First-principles data

Hf4PdGa3 (Pmm2) by r2SCAN => Ga 4p orbital occupancy per atom 2.5, normalized first moment of the occupied Ga 4p projected density of states about E_F -2.75 eV
BiSc2SbO8 (Cmmm) by r2SCAN => electron–LO-phonon coupling constant α_e 1.18, e⁻ polaron binding energy 87 meV, electron polaron mass 0.42 m_0, Fröhlich α (holes) 2.68, polaron binding energy for holes 204 meV, hole-polaron mass m_pol 3.1 m_0
Mg3CuZn8 (R3m) by r2SCAN => formation energy from the elements -0.1 eV per atom
MnFeN2 (R3m) by r2SCAN => Mn 3d orbital occupancy per atom 5.2, normalized first moment of the occupied Mn 3d projected density of states about E_F -3.10 eV, Fe 3d orbital occupancy per atom 6.1, normalized first moment of the occupied Fe 3d projected density of states about E_F -3.83 eV, N 2p orbital occupancy per atom 4.3, normalized first moment of the occupied N 2p projected density of states about E_F -4.64 eV
Y3RhGa3Sn2 (P-62m) by r2SCAN => shortest Rh–Ga distance 2.69 angstrom, shortest Y–Rh distance 2.82 angstrom, shortest Ga–Sn distance 2.91 angstrom
TaIrPtAl (R3m) by PBEsol (remark: doubtful) => formation energy from the elements -0.6 eV per atom
non-crystalline O0.6667Hf0.3333, Sn_Hf center, site-averaged by HSE06 (remark: this method missed its lab check; a learned potential made the glass; only 2 of 6 sites gave a value) => unrelaxed charge transition level from E_VBM, 0 → -1 in the 0 geometry 5.50 eV, E_c − E_vert(0→-1) 0.08 eV
Sr2MgIrO6 (I4/m) by r2SCAN => B/G ratio 2.64, longitudinal wave velocity 5.68 km s⁻¹, shear wave velocity 2.85 km s⁻¹, average sound speed v_avg 3.19 km s⁻¹, Debye temperature T_D 413 K, κ_min 1.2 W m⁻¹ K⁻¹
CaYMgIn (F-43m) by r2SCAN => volume 28 A^3/atom
C6H6Br2Cl2CuN4 (P21/c) by r2SCAN+rVV10 => volume 13 A^3/atom; vs expt.: volume 13.75 Å³/atom (295 K, diffraction)
SbSe6IF6 (P2/c) by r2SCAN+rVV10 => theoretical energy gap 1.7 eV
BaPdGa6 (P4/mmm), Cu_Pd center, substitution level 1/4 by r2SCAN => a-axis lattice constant 4.471 angstrom, lattice parameter c 8.033 angstrom, average distance from the dopant site to its 8 nearest neighbors 2.564 angstrom, per-atom volume change ΔV/V_0 -0.598 %
Ba7Sc7F34 (C2/m) by r2SCAN => conduction-band density-of-states effective mass 11 m_0, effective density of states in the conduction band at 300 K 8.6e+20 cm⁻³, energy separation to the next conduction band of the same spin 0.01 eV, energy of the opposite-spin conduction band minimum above the CBM 0.10 eV, m_h* 45 m_0, hole density-of-states effective mass 9.7 m_0
Ag3SiTe4 (Pmn21), V_Ag^{0} center (site 1 of 2), 32 atoms per supercell, pure elements as reference by rMS-RPBEl (remark: doubtful: it includes the strain energy of another functional's geometry) => formation enthalpy 0.6 eV
CaNiRhP2 (I4/mmm) by r2SCAN => lightness in the CIE L*a*b* color space 77, a* (CIELAB colour) 3, b* (CIELAB color) 6, C* (CIELAB color) 7
Ga3AlSe3S (P3m1) by r2SCAN+D3(BJ) => volume 24 A^3/atom
Sc2GaSi (Amm2) by r2SCAN => average interband contribution to Im(ε) in the 800–2500 nm range 21
BaIn2Al2 (I4/mmm) by r2SCAN => V_zz(Ba) 3.31 ×10²¹ V/m², EFG asymmetry parameter η at the Ba site 0.00, absolute value of eQV_zz/h at the barium nucleus 18.9 MHz, max. NQR freq. (Ba) 9.43 MHz, V_zz(In) -11.2 ×10²¹ V/m², EFG asymmetry parameter η at the In site 0.00
HgCdTe2(100) (P-4m2) [zincblende (110)]/barium calcium tungstate (112) (I4/m) junction by r2SCAN+rVV10 with HSE06 band edges => ΔE_v (film relative to the substrate) 2.77 eV, ΔE_c (film relative to the substrate) -1.04 eV
Ba2FeS3 (Pnma) by r2SCAN+rVV10 => hull distance 10 meV per atom, cohesive energy E_c 4.94 eV per atom, density ρ 4.50 g/cc
RbLiMnTe2 (I-4m2) by HSE06 => theoretical energy gap 2.8 eV
YNi4In (F-43m) by PBEsol => a-axis lattice constant 6.949 angstrom, density ρ 8.681 g/cc, mean NN distance 2.585 angstrom; vs expt.: a = 7.034 Å (MgCu4Sn type)
Ti3TeSe6 (P-3m1) by r2SCAN+rVV10 => P(E_F) -30 %
Sr3Ge2As4 (C2/c) by r2SCAN => net magnetic moment μ 0.0 μB/atom